Computed values

Y₃In₃TiS₈ [R3̄m, rhombohedral]
functional: r²SCAN+rVV10
rigidity modulus: 28.6 GPa
Young's modulus E: 69.6 GPa
Poisson ratio: 0.22
ρ: 4.04 g/cm3
bulk modulus of elasticity: 40.2 GPa
universal anisotropy index A^U: 0.56

Y₃PdAl₂ [P4/mmm, tetragonal]
functional: r2SCAN
lightness (L*): 80
a* value: -1
color parameter b*: 4
metric chroma C*_ab: 4

TaIr [Pmma]
functional: r2SCAN
density of states at the Fermi level with spin-orbit coupling: 0.74 per eV per atom
cohesive energy with SOC: 7.60 eV/atom

FrTi₂Br₇ [P2₁/m, monoclinic]
functional: r²SCAN+U+rVV10
effective mass of electrons along the crystallographic c axis: 6.8 m_0

NbNi₂Ir [Cmcm, orthorhombic]
functional: r2SCAN
shortest Ni–Ir bond length: 2.56 angstrom
shortest Nb–Ni bond length: 2.62 angstrom

LaBi₃Se₆ [P2₁/m, monoclinic], vacancy on the La sublattice, in the growth that favours it most
functional: r²SCAN+rVV10 with HSE06 band edges
formation energy (E_F = E_g/2): 1.23 eV

CsLi₂Br₂Cl [Cmcm, orthorhombic]
functional: r²SCAN+rVV10
electric field gradient (EFG) V_zz at cesium nuclei: 3.93 ×10²¹ V/m²
EFG asymmetry parameter η at the Cs site: 0.26
magnitude of the Cs quadrupole coupling constant: 0.326 MHz
highest Cs NQR frequency: 0.069 MHz
electric field gradient (EFG) V_zz at lithium nuclei: 0.061 ×10²¹ V/m²
EFG asymmetry parameter η at the Li site: 0.59

Hf3Nb3Ru10B4 [Amm2]
functional: r2SCAN
boron 2p occupation number per atom: 2.4
mean energy of the filled boron 2p states measured from the Fermi level: -4.30 eV

In₈GaBi₆ [R3̄, rhombohedral]
functional: r²SCAN+rVV10
calculated electronic band gap E_g with SOC included: 0.00 eV

Ta4Nb3Rh [P4/mmm]
functional: r2SCAN
electric field gradient (EFG) V_zz at rhodium nuclei: -11.5 ×10²¹ V/m²
EFG asymmetry parameter η at the Rh site: 0.00

C₁₂H₂₈Br₁₂Cu₆N₄Pb [R3̄, rhombohedral]
functional: r²SCAN + spin-orbit coupling
valence-band spin-splitting energy: 0.00 meV
k-linear spin-splitting coefficient of the valence band: 0.00 eV Å
SOC-induced conduction-band spin splitting: 0.00 meV
linear spin-splitting coefficient of the conduction band: 0.00 eV Å

rutile MoO₂
functional: HSE06
remark: doubtful: the cells may be in different spin or electronic states, so their differences needn't come from the stated change; without LO-TO splitting
highest optical phonon frequency at Γ: 587 1/cm
lab value: MoO2 (monoclinic, P21/c): highest zone-centre phonon 740 cm⁻¹ (film, Raman spectroscopy)

Sr₂ZnO₃ [Pnma, orthorhombic]
functional: r2SCAN
bulk modulus: 96 GPa

PbTeO3 [P41], interstitial O
functional: HSE06
(2+/0) CTL above the VBM: 0.66 eV
(2+/0) CTL below the CBM: 3.17 eV
(0/2-) CTL above the VBM: 2.35 eV
(0/2-) CTL below the CBM: 1.47 eV

Ta₂Co [I4/mcm, tetragonal]
functional: PBEsol
frequency of the lowest Γ-point optical mode (negative values denote imaginary frequencies): 99.73 1/cm

3R-TaSe₂
functional: r²SCAN+rVV10
mean onsite force constant of the tantalum atoms: 234 N/m
mean onsite force constant of the selenium atoms: 160 N/m

weberite-type La₃TaO₇
functional: r2SCAN
band gap pressure coefficient: -2.6 meV/GPa
calculated slope of E_g versus the natural logarithm of volume: 0.38 eV
calculated hydrostatic deformation potential of the lowest direct gap (dE/d ln V): 0.00 eV
bulk modulus of elasticity: 148 GPa

Al₂GeSe [I4̄2d, tetragonal], vanadium incorporated on the Al sublattice
functional: r²SCAN with HSE06 band edges
(+/0) CTL above the VBM: 0.19 eV
donor ionization energy (+/0): 1.62 eV
acceptor ionization energy (0/-): 1.56 eV
(0/-) CTL below the CBM: 0.25 eV

KIn₅Cl₆ [C2/m, monoclinic]
functional: r²SCAN+rVV10
E_above_hull: 76 meV per atom
atomization energy per atom: 3.00 eV/atom
ρ: 3.86 g/cm3

LaIrPO [P4/nmm, tetragonal]
functional: r2SCAN
plasma frequency: 3.31 eV
Fermi velocity v_F (rms): 5.32 ×10⁵ m/s
figure of merit ρ_0λ: 24.1 ×10⁻¹⁶ Ω m²
smallest principal plasma frequency: 0.66 eV
maximum Drude plasma frequency: 4.02 eV
ρλ along the most favorable axis: 16.4 ×10⁻¹⁶ Ω m²

TiCoRhZn [F4̄3m, cubic]
functional: r2SCAN
rigidity modulus: 79.2 GPa
Young's modulus E: 208 GPa
Poisson ratio: 0.31
ρ: 8.79 g/cm3
bulk modulus of elasticity: 182 GPa
universal anisotropy index A^U: 0.67

BaUHfS₆ [P3̄1c, trigonal]
functional: r²SCAN+rVV10
electric field gradient (EFG) V_zz at hafnium nuclei: -9.26 ×10²¹ V/m²
EFG asymmetry parameter η at the Hf site: 0.00
magnitude of the Hf quadrupole coupling constant: 755 MHz
highest Hf NQR frequency: 162 MHz
electric field gradient (EFG) V_zz at sulfur nuclei: 1.53 ×10²¹ V/m²
EFG asymmetry parameter η at the S site: 0.56

ZrCo4Al8 [I4/mmm]
functional: r2SCAN
remark: metallic, and in good metals electrons carry most of the heat
bulk-to-shear modulus ratio: 1.52
v_l: 7.55 km/s
transverse sound velocity: 4.47 km/s
v_m: 4.95 km/s
Debye characteristic temperature: 619 K
amorphous limit of the lattice thermal conductivity: 1.6 W/(m K)

Na₂SnTeO₆ [P2₁/c, monoclinic], at 300 K
functional: r2SCAN
κ_lat (a axis): 6.3 W/(m K)
κ_lat (b axis): 6.1 W/(m K)
lattice thermal conductivity along the c axis: 6.6 W/(m K)

BiZrO₄ [P1̄, triclinic], (12̄0) surface
functional: r2SCAN
surface formation energy: 0.9 J/m²

La₃Al₅TaO₁₄ [C2, monoclinic]
functional: r2SCAN
formation energy from the elements: -3.4 eV/atom

CsBeAsO₄ [Pna2₁, orthorhombic], (010) surface, outermost layer O, subsurface Cs, O and Be, from the bulk band edges
functional: HSE06
surface ionisation energy: 6.8 eV

Cu₂AgAu₈ [Cmmm, orthorhombic]
functional: r2SCAN
spectral reflectance R(λ) at 450 nm: 51 %
spectral reflectance R(λ) at 550 nm: 62 %
spectral reflectance R(λ) at 633 nm: 75 %
spectral reflectance R(λ) at 650 nm: 78 %

Rb₂AgLuF₆ [I4/m, tetragonal]
functional: r2SCAN
bulk modulus: 45 GPa

ZrSn2Te6 [P-31m]
functional: optB88-vdW
formation energy from the elements: -0.3 eV/atom

AgMg2InTe4 [I-42m]
functional: HSE06
calculated direct band gap: 2.01 eV

AlB₃P₃As [Pm, monoclinic]
functional: GFN1-xTB (tight binding)
V/N: 14 A^3/atom